Compound	Space group	Case	Theory	net spin moment [μ_B/atom]	measured
monoclinic PaAg2Cs2Se4	C2/m, No. 12	-	r2SCAN+rVV10	0.00	-
hexagonal MnGe	P6/mmm, No. 191	lattice fixed to that of MnSn	DFT (PBEsol)	1.12	unstrained MnGe (cubic B20 (FeSi type), P213): saturation moment per atom = 1 μB (ceramic, high-field magnetisation)